[r2SCAN] Cs2 Mg1 Si1 (Cmcm, orthorhombic): energy of formation = -0.01 eV per atom
[r2SCAN+rVV10] tetragonal PdHg(110) with a hexagonal AuSn(10-10) overlayer: work of separation = 1.50 J/m², shortest distance across = 2.55 Å, contact potential = -0.11 eV
[r2SCAN+U] copper(II) oxide (CuO) (P21/c, monoclinic): volume = 10.4 Å³ per atom [expt.: CuO (C2/c): volume 9.85 Å³/atom (diffraction)]
[HSE06] VPO4·H2O (C2/c): theoretical least direct gap = 3.38 eV
[r2SCAN] C49-TiSi2–Si(110) interface, with segregated Te: interface energy = 1.44 J/m²
[HSE06] a-O-Zn-Sn (20 at.% Zn and 20 at.% Sn, balance O), substitutional hydrogen on the oxygen site (H(O)), mean over sites, Fermi level at the valence band's top, against H2 molecules and O2 molecules (remark: this method failed its lab check; a learned potential made the glass; the carrier often lies away from the defect): formation energy (charge -1) = 6.24 eV
[r2SCAN] Ca2Ag5Ga2 (P4/mmm): elastic constant (C11) = 70.8 GPa, elastic constant (C12) = 58.2 GPa, elastic constant (C13) = 61.5 GPa, elastic constant (C33) = 73.1 GPa, elastic constant (C44) = 19.5 GPa, elastic constant (C66) = 15.3 GPa
[PBEsol+SOC] CrPt5, (010) film, about 12 Å thick: work function = 5.42 eV
[HSE06] Bi1 C1 Zr6 (R-3, rhombohedral), on the lattice of Zr6CSb: density of states within about 0.2 eV of the Fermi level = 0.327 states/eV per atom, shear modulus (Hill average) = 64.43 GPa, Young's modulus (Hill average) = 164.3 GPa, elastic constant C11 = 210.4 GPa, elastic constant C12 = 72.28 GPa, elastic constant C13 = 80.40 GPa
[r2SCAN+U] Cu1 O4 Ru1 (Pnc2, orthorhombic): states at the Fermi level = 0.37 per eV per atom
[HSE06+SOC] Hg1 Te2 Zn1 (Pmn21, orthorhombic), positive charge carriers (holes): highest power factor over relaxation time (with a coefficient of at least 100 microvolt per K, 300 K) = 4.9 ×10¹⁰ W/(m K² s)
[r2SCAN] Al1 Cu1 Mg3 Rh1 Y3 (P-6, hexagonal): electrons per atom (filled shells, Al 3p) = 2.8, band centre from the Fermi level (filled shells, Al 3p) = -1.66 eV
[r2SCAN+rVV10] Ac1 Na2 Pu1 Te4 (P2/m, monoclinic): volume = 34.5 Å³ per atom
[r2SCAN] Au1 Ni2 Y2 (Cmmm, orthorhombic): states at the Fermi level = 0.72 per eV per atom
[r2SCAN] Ba5 Nb2 O10 (Cmc21, orthorhombic) (remark: has imaginary modes): electronic permittivity = 4.06, refractive index = 2.02, birefringence = 0.062, reflectance below the gap = 0.113, electronic polarisability = 35.1 Å³ per formula unit, highest polar longitudinal frequency = 790 cm-1
[r2SCAN] C5 Nb1 Zr4 (I4/mmm, tetragonal): bulk modulus = 245 GPa
[HSE06] Cd1 Sc2 Se4 (Fd-3m, cubic), substitutional cobalt on the scandium site (Co(Sc)): transition level above valence band (0/-1) = 0.18 eV, transition level below conduction band (0/-1) = 1.17 eV
[DD-RSH-CAM] Os1 Sb1 Se1 (P21/c, monoclinic), interstitial hydrogen (H(i)): transition level above valence band (+1/0) = 1.13 eV, transition level below conduction band (+1/0) = 0.49 eV, transition level above valence band (0/-1) = 1.16 eV, transition level below conduction band (0/-1) = 0.47 eV
[MACE-MPA-0 (machine-learned potential)] Al3 Cu1 Pt4 (Pmmm, orthorhombic), at 1.5 GPa: volume = 14.2 Å³ per atom
[r2SCAN] Ba8 In2 Zn1 (C2/m, monoclinic): volume = 46.1 Å³ per atom
[r2SCAN] Ag1 Ga2 Sr1 (Cmcm, orthorhombic): bulk modulus = 53 GPa
[r2SCAN] Al2 N4 Si1 Zn1 (I-42m, tetragonal): theoretical band gap = 3.82 eV
[r2SCAN] Fe1 Hf1 Rh1 Sc1 (P4mm, tetragonal): states at Fermi level with spin-orbit coupling = 0.28 per eV per atom, cohesive energy with spin-orbit coupling = 5.52 eV/atom
[PBEsol-1/2] Gd1 H2 N1 O5 (P21, monoclinic), on the r2SCAN+rVV10 structure: theoretical least direct gap = 3.92 eV